DFT results

At the r²SCAN level, Zr5MnZn4 (P4/mmm, #123) shows a shear modulus of 42.1 GPa, an E-modulus of 111 GPa, a Poisson's ratio of 0.32, a ρ_calc of 6.95 g/cm^3, a hydrostatic bulk modulus of 103 GPa and a universal elastic anisotropy index of 2.2.
According to r2SCAN+rVV10, orthorhombic Pb2OClF(010) on cubic BaSnO3(100) has a W_sep of 0.572 J/m2, a shortest distance across the interface of 2.48 angstrom and an interface dipole barrier of 0.0917 eV.
At the HSE level, Rb3AgSe4 (Immm, #71) shows a calculated minimum direct band gap of 1.53 eV, a calculated E_gap with SO coupling of 0.36 eV and a calculated minimum direct band gap with spin-orbit coupling of 1.52 eV.
According to HSE06 with spin–orbit coupling, MgS0.1875Se0.5625Te0.25/Hg0.0625Cd0.625Mg0.3125Se on ZnTe(001) has a conduction band step from the first layer to the second layer of -1.031 eV, a valence band step from the second layer to the first layer of -0.051 eV, a calculated band gap Eg of the first layer of 2.894 eV and a calculated band gap Eg of the second layer of 1.812 eV.
At the r²SCAN level, K3ErOs2O9 (P-3m1, #164) shows a V/N of 12.9 Å³/atom.
According to r2SCAN and r2SCAN+rVV10, SrS2O6 (R3, #146) (remark: signs depend on the cell's orientation) has a clamped-ion electro-optic coefficient r22 of -0.76 pm/V, a clamped-ion electro-optic coefficient r33 of -0.26 pm/V, a clamped-ion electro-optic coefficient r13 of 0.01 pm/V, a clamped-ion electro-optic coefficient r51 of 0.01 pm/V, a clamped-ion electro-optic coefficient r41 of 0.00 pm/V and a clamped-ion electro-optic coefficient r11 of -0.03 pm/V.
At the r2SCAN+rVV10 level, AcS2 (P21/c, #14) shows a mean Bader basin volume V_Bader of Ac of 23.2 Å^3 and a mean Bader basin volume V_Bader of S of 26.3 Å^3.
At the r²SCAN level, Ir5Ga3 (Cmmm) shows an unscreened Drude plasma energy of 4.23 eV, a minimum Drude plasma frequency over polarization directions of 3.52 eV, a lowest plasmon frequency of 23.11 eV, a plasmonic quality factor −ε1/ε2 at 633 nm of 0.03, an αs (opaque sample) of 39 % and a visible transmittance T_vis at a film thickness of 10 nm of 21 %.
At the r²SCAN level, SrGaSn3 (C2/m) shows a 11 component of the elastic stiffness tensor in Voigt notation of 70.6 GPa, a 12 component of the elastic stiffness tensor in Voigt notation of 26.7 GPa, a 13 component of the elastic stiffness tensor in Voigt notation of 12.2 GPa, a 22 component of the elastic stiffness tensor in Voigt notation of 70.6 GPa, a 23 component of the elastic stiffness tensor in Voigt notation of 34.5 GPa and a 33 component of the elastic stiffness tensor in Voigt notation of 75.1 GPa.
According to r2SCAN+rVV10 with HSE06 band edges, orthorhombic FeP2(101) on tetragonal Cu2ZnSnSe4(100) has a valence band step from the substrate to the film of -0.171 eV and a conduction band step from the substrate to the film of 0.680 eV.
At the r²SCAN level, CeMgNi4 (F-43m, #216) (remark: metallic, and in good metals electrons carry most of the heat) shows a bulk-to-shear modulus ratio of 2.33, a longitudinal sound velocity vL of 5.25 km s⁻¹, a shear wave velocity of 2.75 km s⁻¹, a Debye-averaged speed of sound of 3.07 km s⁻¹, a Debye characteristic temperature of 379 K and a κ_min of 1.0 W/mK.
According to r²SCAN, SrPt2Ge (Pnma) has a wavelength at the reflectance minimum of 650 nm and a reflectance at the dip minimum of 46 %.
According to r²SCAN, YMn4B (P6/mmm, #191) has an yttrium 4d density of states at the Fermi energy per eV per yttrium atom of 0.60, a manganese 3d density of states at the Fermi energy per eV per manganese atom of 0.90 and a boron 2p density of states at the Fermi energy per eV per boron atom of 0.19.
At the r²SCAN level, ZrTi5Zn4 (P4/mmm, #123) shows a mean Bader basin volume V_Bader of Ti of 13.3 Å^3 and a mean Bader basin volume V_Bader of Zn of 18.8 Å^3.
According to r²SCAN, LaGa4Al2 (Immm, #71) has a D(EF) of 0.13 per eV per atom.
At the HSE level, selenium incorporated on the oxygen site in amorphous silicon-oxygen (33.3 at.% Si and 66.7 at.% O) (remark: this method failed its lab check; a learned potential made the glass; HSE06 spreads holes too much in silica) shows a standard deviation over sites of the +2/+1 transition level above the valence band edge of 0.46 eV and a standard deviation over sites of the +1/0 transition level above the valence band edge of 0.15 eV.
At the r2SCAN+U level, MnTiO4 (P4/m, #83) shows a ρ_calc of 3.82 g/cm^3 and an energy relative to competing phases of 43 meV atom⁻¹.
According to HSE, HfW2C2 (C2/m, #12) has an average DOS within approximately ±0.4 eV of the Fermi level of 0.350 states/eV per atom.
According to r2SCAN+rVV10, Rb2AgVS4 (Fddd, #70) (T/K = 300) has a frequency below which phonons contribute 50% of κL of 28 cm-1 and a frequency below which phonons contribute 90% of κL of 98 cm-1.
At the r²SCAN level, Y2Sc2Ge2N (I4/mmm, #139) shows a V/N of 20.0 Å³/atom.
At the HSE level, Ca2AuGa3 (Cm, #8) (under uniaxial strain of -1.6% in the [001] direction) shows an average DOS within approximately ±0.2 eV of the Fermi level of 0.300 states/eV per atom, an energy relative to the unstrained structure of 1.418 meV atom⁻¹ and a uniaxial stress σ (positive in tension) of -1.431 GPa.
At the r²SCAN level, Pt as a dilute alloying solute in orthorhombic SrIrO3 (remark: it replaces Ir) shows a dissolution energy at saturation of 0.65 eV and a solute relaxation volume of 1.6 Å³ per solute atom.
According to r²SCAN, Y4N2S3 (C2/m) (at 600 K) has a median free path ℓ of the phonons that carry heat of 26 nm, a κ-weighted median phonon speed of 3.0 km s⁻¹ and a median phonon scattering time for heat-carrying modes of 8.1 ps.
According to HSE, KZn4P3 (R-3m, #166) has a calculated E_gap of 1.20 eV.
At the r²SCAN level, ScHfInAl (P4mm) shows a reflectivity at 450 nm of 47 %, a reflectivity at 550 nm of 46 %, a reflectivity at 633 nm of 48 % and a reflectivity at 650 nm of 49 %.
According to r²SCAN, Fe4AsPO11 (P1, #1) (remark: not the ground state) has a total magnetic moment per atom of 1.18 μ_B/atom.
According to GGA-PBE, antifluorite Na2Te has a V/N of 32.9 Å³/atom. In the lab, it shows a volume of 32.42 Å³/atom (diffraction).
At the r2SCAN+rVV10 level, Ba2NiCu (R3m, #160) shows a formation enthalpy of 0.03 eV per atom.
According to r²SCAN, Y2AgGe (P21/m) has a closest Ag–Ge contact distance of 2.81 angstrom, a closest Y–Ag contact distance of 3.01 angstrom and a closest Y–Ge contact distance of 3.02 angstrom.
At the r²SCAN level, Hg2Zn4S3Se3 (P3m1) shows a formation enthalpy of -0.65 eV per atom.
At the r2SCAN with HSE06 band edges level, lithium incorporated on the strontium sublattice in Sr3SbBO3 (P63/mmc, #194) (4f site at (1/3, 2/3, 0.61)) (remark: further charges may be stable) shows a no. of unpaired electrons for defect charge 0 of 1 and a no. of unpaired electrons for defect charge -1 of 0.00.
According to r2SCAN+rVV10 and r2SCAN, Al2Si2O5(OH)4 (P1, #1) has a most intense Raman peak of 3814 cm-1, a percentage of the total Raman spectral area in the strongest line of 29, a scattering efficiency of the strongest Raman line of 42 ×10⁻⁹ per cm per sr, a total Raman scattering efficiency of 140 ×10⁻⁹ per cm per sr and an average high-frequency dielectric constant ε∞ of 2.47.